cubic LaPb3 in Pm-3m | optB88-vdW | mean atomic volume: 31.9 Å³ per atom [experiment: volume = 30.16 Å³/atom (diffraction)]